crystal  space group  theory  remark  result  experiment
Ni2Co3O8  C2/m  r2SCAN  -  largest atomic moment 1.41 μB; magnetisation 0.00 T; size of the spin polarisation at Fermi level 0.00 %; lead of parallel spins over the best other order -10 meV per magnetic atom  -
NaCoTaO4  P1  r²SCAN+U  the magnetic order is undecided  largest atomic moment 2.59 μB; magnetisation 0.15 T; lead of parallel spins over the best other order -37 meV per magnetic atom  -
Li3VCl6  C2  r2SCAN  the magnetic order is undecided  largest atomic moment 1.74 μB; magnetisation 0.12 T; lead of parallel spins over the best other order 0.0 meV per magnetic atom  -
Au2ScRuO6  C2  r2SCAN  -  largest atomic moment 1.36 μB; magnetisation 0.00 T; size of the spin polarisation at Fermi level 0.00 %; lead of parallel spins over the best other order -36 meV per magnetic atom  -
Mo2CoNiPt3  Cm  r2SCAN  the magnetic order is undecided  largest atomic moment 1.80 μB; magnetisation 0.00 T; size of the spin polarisation at Fermi level 0.00 %; lead of parallel spins over the best other order -3 meV per magnetic atom  -
Y6IrO12  R-3  r2SCAN  -  largest atomic moment 1.22 μB; magnetisation 0.00 T; lead of parallel spins over the best other order -2 meV per magnetic atom  -
SrTaSO7  P-1  r2SCAN  -  largest atomic moment 0.56 μB; magnetisation 0.00 T; lead of parallel spins over the best other order -8 meV per magnetic atom  -
AgBe35O36  Cm  r2SCAN  the magnetic order is undecided  largest atomic moment 0.36 μB; magnetisation 0.02 T; lead of parallel spins over the best other order 0.0 meV per magnetic atom  -
ScZr8Co9Ni3Sn9  P31m  PBEsol  the magnetic order is undecided  largest atomic moment 0.47 μB; magnetisation 0.05 T; size of the spin polarisation at Fermi level 100 %; lead of parallel spins over the best other order 2 meV per magnetic atom  -
LiNi4O5  I4/m  r2SCAN  -  largest atomic moment 1.49 μB; magnetisation 0.00 T; size of the spin polarisation at Fermi level 0.00 %; lead of parallel spins over the best other order -42 meV per magnetic atom  -
W2MnB2  P4/mbm  r2SCAN  -  largest atomic moment 2.43 μB; magnetisation 0.00 T; size of the spin polarisation at Fermi level 0.00 %; lead of parallel spins over the best other order -38 meV per magnetic atom  -
La8Fe4Ti4GeAsP2N12  Pmm2  r2SCAN  the magnetic order is undecided  largest atomic moment 2.83 μB; magnetisation 0.02 T; size of the spin polarisation at Fermi level 52 %; lead of parallel spins over the best other order -188 meV per magnetic atom  -
brunogeierite (iron orthogermanate)  -  HSE06  -  largest atomic moment 3.49 μB; magnetisation 0.00 T  ordered moment = 3 μB (for Fe, give or take 0.1, in a non-coplanar order with six propagation vectors, by neutron diffraction, on a single crystal)
Fe5Ga  C2/m  r2SCAN  -  largest atomic moment 2.73 μB; magnetisation 2.05 T; size of the spin polarisation at Fermi level 18 %; lead of parallel spins over the best other order 132 meV per magnetic atom  -
NiMnTe3  P3m1  r²SCAN+rVV10  -  largest atomic moment 4.27 μB; magnetisation 0.01 T; size of the spin polarisation at Fermi level 9 %; lead of parallel spins over the best other order -158 meV per magnetic atom  -
Co2CuGe3  Cmmm  r2SCAN  -  largest atomic moment 0.52 μB; magnetisation 0.00 T; size of the spin polarisation at Fermi level 0.00 %; lead of parallel spins over the best other order -10 meV per magnetic atom  -
NiCo3S4  C2/m  r²SCAN+rVV10  -  largest atomic moment 1.10 μB; magnetisation 0.00 T; size of the spin polarisation at Fermi level 0.00 %  -
ZnMo2O4  Imma  r²SCAN+U  -  largest atomic moment 1.73 μB; magnetisation 0.00 T  -
Ba(VO)2(AsO4)2  Cc  r²SCAN+U  the magnetic order is undecided  largest atomic moment 0.72 μB; magnetisation 0.00 T; lead of parallel spins over the best other order -1 meV per magnetic atom  -
BiRuO4  Fdd2  r2SCAN  -  largest atomic moment 1.08 μB; magnetisation 0.00 T; size of the spin polarisation at Fermi level 0.00 %; lead of parallel spins over the best other order -131 meV per magnetic atom  -
RuNbO4  P-421m  r2SCAN  -  largest atomic moment 0.42 μB; magnetisation 0.00 T; lead of parallel spins over the best other order -4.7 meV per magnetic atom  -
Zr27VTe26  P-6m2  PBEsol  the magnetic order is undecided  largest atomic moment 2.24 μB; magnetisation 0.05 T; size of the spin polarisation at Fermi level 29 %; lead of parallel spins over the best other order 0.0 meV per magnetic atom  -
V3CoGaN  P213  r2SCAN  -  largest atomic moment 1.23 μB; magnetisation 0.27 T; size of the spin polarisation at Fermi level 14 %; lead of parallel spins over the best other order 22 meV per magnetic atom  -
MnCo10Al9  P1  r2SCAN  -  largest atomic moment 3.08 μB; magnetisation 0.00 T; size of the spin polarisation at Fermi level 0.00 %; lead of parallel spins over the best other order -5 meV per magnetic atom  -
SrTcO3  Cmc21  r2SCAN  -  largest atomic moment 1.50 μB; magnetisation 0.00 T; lead of parallel spins over the best other order -319 meV per magnetic atom  SrTcO3 (perovskite, Pnma): ordered moment = 1.9 μB (powder, for Tc, earlier experiment)
Co7Ni  Fm-3m  r2SCAN  -  largest atomic moment 1.98 μB; magnetisation 1.85 T; size of the spin polarisation at Fermi level 68 %; lead of parallel spins over the best other order 117 meV per magnetic atom  -
YFe2Al10  Cmcm  r2SCAN  -  largest atomic moment 0.85 μB; magnetisation 0.00 T; size of the spin polarisation at Fermi level 0.00 %; lead of parallel spins over the best other order -6 meV per magnetic atom  -
Mn3As2  Ibam  r2SCAN  -  largest atomic moment 4.01 μB; magnetisation 0.00 T; lead of parallel spins over the best other order -426.7 meV per magnetic atom  Mn3As2 (C2/m): ordered moment = 4.48 μB (for Mn, give or take 0.13, the largest of four Mn sites, at 3 K, by neutron diffraction, on a powder), saturation moment per atom = 0.1938 μB (magnetometry)
CuO  C2/c  r²SCAN+U  -  largest atomic moment 0.65 μB; magnetisation 0.00 T; lead of parallel spins over the best other order -68 meV per magnetic atom  CuO (phase not stated): ordered moment = 0.68 μB (for Cu, very low temperature)
MnFeAl4  P4/mmm  r2SCAN  -  largest atomic moment 2.89 μB; magnetisation 0.00 T; size of the spin polarisation at Fermi level 0.00 %; lead of parallel spins over the best other order -13.9 meV per magnetic atom  -
Li4Fe3Ti3Nb2O16  P1  r2SCAN  -  largest atomic moment 3.50 μB; magnetisation 0.00 T; lead of parallel spins over the best other order -5 meV per magnetic atom  -
Na2VO3  Pnma  r2SCAN  the magnetic order is undecided  largest atomic moment 0.72 μB; magnetisation 0.16 T; lead of parallel spins over the best other order 0.0 meV per magnetic atom  -